cubanite (CuFe2S3) [Pnma] by PBE0 → bulk elastic modulus 65 GPa [experiment: bulk modulus 55.3 GPa (orthorhombic cubanite, single crystal, 300 K, single-crystal X-ray compression)]
rhombohedral RbHS (11-20) [R3m], 10.3 Å thin film by r2SCAN+D3(BJ) → surface IP 4.86 eV
tetragonal BeZn3O4 [I-42m] by r2SCAN shifted to the HSE06 gap → direct-transition absorption onset at α = 1 × 10⁴ cm⁻¹ 3.41 eV, theoretical absorption onset relative to the band gap 0.02 eV, direct-transition absorption onset at α = 10 × 10⁴ cm⁻¹ 4.16 eV, direct absorption coefficient at 589 nm 0.00 per μm, photovoltaic efficiency limit of a 0.5 μm film from direct optical transitions 1.6 %
BaGa2SnS6 [C2/c] by r2SCAN+rVV10 shifted to the HSE06 gap → theoretical absorption onset relative to the band gap 0.07 eV, direct-transition absorption onset at α = 10 × 10⁴ cm⁻¹ 2.83 eV, direct absorption coefficient at 589 nm 3.4 per μm, photovoltaic efficiency limit of a 0.5 μm film from direct optical transitions 29.0 %
Sc2VO5 [P21/m] by r2SCAN+U (remark: the magnetic order is undecided) → magnetization M 0.12 Bohr magnetons per atom
monoclinic C12H12FeO6 [P21/c] by r2SCAN + spin-orbit coupling → magnetocrystalline anisotropy energy per unit volume 0.0066 MJ/m³, magnetocrystalline energy 0.012 meV per magnetic atom, spin magnetization μ₀M 0.16 T
hexagonal NdCl3O12 [P63/m] by r2SCAN meta-GGA → conduction-band Fröhlich electron–phonon coupling constant 4.78, conduction-band polaron binding energy 236 meV, hole polaron coupling constant (Froehlich alpha) 14.9, average LO phonon energy 46 meV
InSiTe3 [P-31m], +1.5% shear strain between [11-20] and [1-100] by SevenNet-0+D3(BJ) (machine-learned potential) → strain energy 0.240 meV/atom, τ_shear 0.171 GPa
orthorhombic AmFe2LaO6 [Pmn21] by r2SCAN+U → saturation magnetization 0.58 T
tetragonal Nb4BaO6 (101) [P4/mmm], terminated by half a plane of NbO2 over NbO2 and BaNb by r2SCAN meta-GGA → electron work function 3.03 eV
orthorhombic ZnSc3O [Cmcm] by r2SCAN meta-GGA → EFG tensor eigenvalue V_zz for Zn 5.85 ×10²¹ V/m², EFG asymmetry parameter η at the Zn site 0.31, size of the Zn NMR quadrupolar coupling C_Q 17.3 MHz, highest pure quadrupole resonance frequency of zinc 5.09 MHz, EFG tensor eigenvalue V_zz for O 1.02 ×10²¹ V/m², EFG asymmetry parameter η at the O site 0.16
Fe2GeO4 [I41/a] by r2SCAN+U shifted to the HSE06 gap → refractive index n (λ → ∞) 2.02, high-frequency dielectric constant 4.08, refractive index at 589 nm 2.08, direct-transition absorption onset at α = 1 × 10⁴ cm⁻¹ 3.26 eV, theoretical absorption onset relative to the band gap 1.12 eV, direct-transition absorption onset at α = 10 × 10⁴ cm⁻¹ 4.06 eV
tetragonal CdY2Ge2 [P4/mbm], electrons by r2SCAN + spin-orbit coupling (remark: The undoped crystal's own electrons and holes change the coefficient by 10 μV/K or more up to 10²¹ per cm³ at 300 K, up to 10²¹ at 600 K and up to 10²¹ at 900 K, and the second set's often at heavier doping and lower temperature too. Those values, of which some even have their sign reversed, hang on the overlap, and on giving electrons and holes the same relaxation time. r2SCAN can close a real gap. HSE06 gives these bands no gap) → thermopower at 300 K for a doping level of 1e+18 cm⁻³ -1 μV K⁻¹, thermopower at 300 K for a doping level of 1e+19 cm⁻³ -1 μV K⁻¹, thermopower at 300 K for a doping level of 1e+20 cm⁻³ -1 μV K⁻¹, thermopower at 300 K for a doping level of 1e+21 cm⁻³ 1 μV K⁻¹
platinum(100) contact to ML tin monoxide by r2SCAN+rVV10 with HSE06 band edges (remark: this method failed a lab check: a barrier's change between two contacts, against spectra) → n-type barrier height 1.976 eV, p-type barrier height 2.012 eV
tetragonal RhMoTiHf [P4mm] by r2SCAN meta-GGA → average Hf Bader charge 1.31 e, average Ti Bader charge 1.26 e, average Mo Bader charge -1.08 e, average Rh Bader charge -1.49 e
2H-GaSb, substitutional Mg impurity at the Ga site, under the most favorable growth conditions for the defect by r2SCAN+rVV10 with HSE06 band edges → defect formation energy with E_F halfway between the VBM and CBM 0.26 eV